First-principles data

Mg5TeSe4 (P3m1) was studied in r2SCAN+rVV10 shifted to the HSE06 gap, where its refractive index in the long-wavelength limit equals 2.14, its ion-clamped dielectric constant equals 4.58, its real part of the complex refractive index at 589 nm equals 2.24, its Δn (long-wavelength limit) equals 0.023, its birefringence at 589 nm equals 0.030 and its direct-transition absorption onset at α = 1 × 10⁴ cm⁻¹ equals 3.45 eV.
the L10 iron platinum(101) surface (P4/mmm) was studied in RPBE, where its E_ads(S) from RPBE equals -1.44 eV.
Within r2SCAN+rVV10, HgSn2As2 (R-3m) is found to have an EFG V_zz (Sn) of 2.10 ×10²¹ V/m², an asymmetry parameter η of the Sn EFG tensor of 0.00, an EFG V_zz (As) of 5.92 ×10²¹ V/m², an asymmetry parameter η of the As EFG tensor of 0.00, a magnitude of the As quadrupole coupling constant of 44.5 MHz and a highest pure quadrupole resonance frequency of arsenic of 22.3 MHz.
Within HSE, MgZn2Se3 (Cc) is found to have a calculated E_g (direct) of 2.79 eV, a calculated E_g^SOC of 2.65 eV and a calculated lowest direct energy gap with spin–orbit effects of 2.65 eV.
K2CeNpTe4 (P2/m) was studied in r2SCAN+rVV10, where its b-axis electron effective mass equals 12 m_e and its effective electron mass in the a direction equals 28 m_e.
the Tl3In3Se2S4(001) surface (C2/m) was studied in r²SCAN, where its surface ionisation energy equals 4.44 eV.
Within r²SCAN, the cubic spinel germanium nitride(100) surface (a half layer of Ge termination above Ge2N4, from the bulk band edges) is found to have a surface ionisation energy of 6.47 eV.
A neutral Cd vacancy in CaCd2P2 (P-3m1) (Cd-rich) was studied in r²SCAN, where its defect formation energy equals 1.78 eV.
Within r2SCAN+rVV10, the 119Sn Mössbauer resonance in Tl3Pu2SnTe6 (C2/m) is found to have a tin isomer shift referenced to SnO2 or CaSnO3 of 3.60 mm/s, an electric quadrupole splitting at the tin nucleus of 0.23 mm/s, an EFG V_zz (Sn) of -2.73 ×10²¹ V/m² and an asymmetry parameter η of the Sn EFG tensor of 0.30.
Ba3Pd4Sn2 (C2/m) was studied in r²SCAN, where its absorption cross section per particle volume (C_abs/V) for a small sphere immersed in water, 400 to 700 nm equals 23 μm²/μm³ and its absorption cross section per particle volume (C_abs/V) for a small sphere immersed in water, 700 to 1350 nm equals 7.5 μm²/μm³.
ZrPbO4 (I41/a) was studied in GGA-PBEsol, where its orientationally averaged electronic relative permittivity ε_r,∞ equals 6.954 and its direction-averaged n(0) equals 2.637.
Ba2MgZn4Si3 (P-4m2) was studied in r²SCAN, where its plasma energy ħω_p equals 3.27 eV, its Fermi-surface rms average of v_F equals 5.68 ×10⁵ m/s, its ρλ equals 28.1 ×10⁻¹⁶ Ω m², its lowest Drude plasma frequency equals 1.88 eV, its max. plasma freq. equals 3.77 eV and its ρ_0λ along the best axis equals 21.5 ×10⁻¹⁶ Ω m².
Nb6FeBi2 (P-62m) was studied in GGA-PBEsol, where its volume per atom equals 18.5 Å³ per atom.
Within r2SCAN+rVV10, monolayer WSi2N4 on Zn(0001) is found to have an unrelaxed interfacial cleavage energy of 0.363 J/m2, an interfacial separation d_int of 3.407 Å, a WF of the contact of 4.179 eV and a VL shift on addition of the two-dimensional layer of -0.358 eV.
NbRhP (Pnma) was studied in r²SCAN (remark: In frozen waves, with the same functional and other k-points, the mode nearest to the one at 76 cm⁻¹ lies at 87, so that frequency is doubtful), where its pressure dependence ∂ν_i/∂P of the highest-frequency vibration equals 3.1 cm-1/GPa, its mode Grüneisen parameter of the highest-frequency phonon equals 1.90, its lowest Grüneisen parameter among modes from 50 cm-1 upward equals 1.7 and its B equals 244 GPa.
Within LDA, C10H4F2O2S (Pnma) (at 6 GPa) is found to have a conduction-band effective mass of 1.91 m_e.
Ta2Nb3In (P4/mmm) was studied in r²SCAN, where its intensity reflection coefficient at 450 nm equals 55 %, its intensity reflection coefficient at 550 nm equals 57 %, its intensity reflection coefficient at 633 nm equals 59 % and its intensity reflection coefficient at 650 nm equals 59 %.
Fr2MnVS4 (C2/c) was studied in r2SCAN+rVV10, where its volume per atom equals 30.6 Å³ per atom.
Within r²SCAN, Cu3Au4 (C2/m) is found to have a D(E_F) with spin-orbit interaction of 0.29 per eV per atom.
MoSi2-type Hf2Cu (I4/mmm) was studied in revTPSS, where its lattice parameter a equals 3.140 Å and its cell length c equals 11.001 Å. Measurements on it find a = 3.17, c = 11.133 Å (X-ray powder diffraction).
Within SevenNet-l3i5 (machine-learned potential), Zr4Ti4Ag3Hg (I4mm) is found to have a ΔE_f of -0.11 eV/atom.
Within r2SCAN with spin–orbit coupling, conduction electrons in warwickite-type MgScO(BO3) is found to have a maximum PF/τ at 300 K of 8.7 ×10¹⁰ W/(m K² s), a maximum PF/τ at 600 K of 11 ×10¹⁰ W/(m K² s) and a maximum PF/τ at 900 K of 11 ×10¹⁰ W/(m K² s).
A vacancy on the calcium sublattice (VCa) in Ca4(CN2)N2 (Pnma) (site 4c at 0.38 0.25 0.88) was studied in r2SCAN with HSE06 band edges, where its E(2−/−) - E_VBM equals 1.31 eV and its E_CBM - E(2−/−) equals 1.48 eV.
Within HSE, CuMg14ZnO16 (P4/mmm) is found to have a calculated electronic band gap of 3.06 eV.
Within r²SCAN, Sc2NiIr (P4/mmm) is found to have a color coordinate L* of 69, an a* of 11, a yellowness (b*) of 8 and a C*_ab of 14.
MoSn3S6Se2 (Pm) was studied in rev-vdW-DF2, where its ΔE_f equals -0.47 eV/atom.
Within r²SCAN, Mg2IrB2 (P4/mbm) is found to have a modulus of rigidity (G) of 85.1 GPa and an elastic modulus of 215 GPa.
GeO2N (Pm) was studied in r2SCAN+rVV10, where its elastic constant C11 equals 37.5 GPa, its elastic constant C12 equals 4.1 GPa, its elastic constant C13 equals 9.4 GPa, its elastic constant C22 equals 238 GPa, its elastic constant C23 equals 7.2 GPa and its elastic constant C33 equals 16.8 GPa.
Within r²SCAN, Cu2AgZn2Ga2 (C2/m) is found to have a magnitude of the Ga quadrupole coupling constant of 18.0 MHz and a highest pure quadrupole resonance frequency of gallium of 9.11 MHz.
Within r²SCAN, Pd8Cu2Se (Immm) is found to have an ε_2 at 0.5 eV excluding the intraband (Drude) term of 82, an ε_2 at 0.75 eV excluding the intraband (Drude) term of 71, an ε_2 at 1 eV excluding the intraband (Drude) term of 50, an ε_2 at 1.25 eV excluding the intraband (Drude) term of 36, an ε_2 at 1.5 eV excluding the intraband (Drude) term of 27 and an ε_2 at 2 eV excluding the intraband (Drude) term of 18.
Within r²SCAN, Y5As4S (I4/m) is found to have a ΔE_f of -1.95 eV/atom.
Within r²SCAN, TaV2N (C2/m) is found to have a bare Drude plasma energy of 4.08 eV, a lowest unscreened intraband plasma energy over electric-field directions of 3.81 eV, a lowest volume plasmon energy E_p of 20.20 eV, an absorptance averaged over the solar spectrum in the opaque limit of 41 %, a daylight transmission at 10 nm thickness of 17 % and a hyperbolic spectral bandwidth Δ(ħω) of 0.00 eV.